Calculated properties

H₂O₂ in No. 92 by HSE06 => volume 9 Å³ per atom [experiment: volume 8.24 Å³/atom (diffraction)]
Ac2MgTiO6 in P21/m by r²SCAN => static dielectric constant 71
BeZnS2 in P3m1, +2% uniaxial strain along [0001] by PBEsol => mean transverse strain -0.432 %
WMoS4 in Pmmn, sheet, 3 layers by PBE+D3(BJ) => cleavage energy 0.6 J/m²